crystal  space group  system  method  remark  result  observed
Pb2InTaO6 (lead indium tantalate)  R3  temperature: 300, bands: hse06, carriers: holes, doping: 19  strained cells' levels (r2SCAN, without spin-orbit coupling)  -  DP constant for holes 1.9 eV  -
Ge8Si7C  Cm  at 6 GPa  DFT-PBE  -  calculated band-gap energy 0.00 eV  -
KWSbO6  Ima2  -  DFT-r2SCAN  -  net spin moment 0.00 μB/atom  -
BaAgAs (barium silver arsenide)  P63/mmc  -  DFT-PBE  -  G_VRH 29.02 GPa; VRH-averaged elastic modulus E 71.44 GPa; elastic modulus C11 98.63 GPa; elastic modulus C12 30.60 GPa; elastic modulus C13 21.23 GPa; elastic modulus C33 65.04 GPa  -
CsAlTi2O6 (cesium aluminum titanium oxide)  P-1  -  r2SCAN+rVV10  -  ρ 4.23 g/cm³; energy above the lowest-energy combination of other phases -2 meV atom⁻¹  -
KLiS2O7  C2  -  DFT-r2SCAN  -  formation energy from the elements -1.77 eV per atom  -
alpha-aluminum trifluoride  R-3c  at 5 GPa  PET-MAD-S 1.6+D3(BJ) (machine-learned potential)  -  lowest ω_opt(Γ) (< 0 if imaginary) 195.7 1/cm; Tr(κ_L)/3 at 300 K 26.59 W/(m·K); κ_ph(300 K) perpendicular to the c axis 22.02 W/(m·K); c-axis lattice thermal conductivity at 300 K 35.74 W/(m·K); average lattice thermal conductivity of the isotopically pure crystal at 300 K 26.59 W/(m·K)  AlF3 (phase not stated): thermal conductivity 0.31 W/(m K) (cross-plane, 0.194-0.544 um film on sapphire)
Al2SeS  -  ultrathin sheet  r2SCAN+D3(BJ)  -  E_vac − E_VBM 6.22 eV  -
AuAgGa4  Pmn21  +0.8% biaxial strain in the (010) plane  PET-OMAD-S (machine-learned potential)  doubtful: it relaxed to a cell whose proportions differ from the given one's by over 8%  total energy per atom referenced to zero strain 0.430 meV atom⁻¹; mean biaxial stress (tension positive) 0.521 GPa  -
BN  F-43m  -1.5% biaxial strain in the (001) plane  DFT-PBEsol  without LO-TO splitting  ω_max(Γ) 1082 1/cm  unstrained BN (zinc blende, F-43m): highest zone-centre phonon 1055 cm⁻¹ (UV Raman)
Li2NiCoO4 (lithium nickel cobalt oxide)  P2/m  -  r2SCANh  -  net spin moment 0.12 μB/atom  -
B3O4F  Fdd2  -  DFT-r2SCAN  -  ρ 1.75 g/cm³; energy above the lowest-energy combination of other phases 37 meV atom⁻¹; cohesive energy per atom 6.43 eV per atom  -
intermetallic SrCaPt  Pnma  -  DFT-r2SCAN  -  ρ 6.30 g/cm³; energy above the lowest-energy combination of other phases -9 meV atom⁻¹; cohesive energy per atom 3.96 eV per atom; density of states at the Fermi level 0.29 per eV per atom  -
InGaO3 (indium gallium oxide)  P1  Al_Ga (4-fold site), 1 in 6  HSE06@PBE  -  calculated largest energy gap near the Fermi level 2.643 eV; calculated E_LUMO − E_HOMO 2.643 eV  undoped InGaO3 (β-Ga2O3 type, C2/m): band gap 3.3 eV (approximate)
BiSbSe2Te  R3m  ultrathin sheet, 1 layer  PET-OMAD-S+D3(BJ) (machine-learned potential)  -  energy of cleavage 0.70 J m⁻²  -
CaYO(BO3)  R32  -  DFT-r2SCAN  -  ρ 3.88 g/cm³; cohesive energy per atom 6.72 eV per atom  -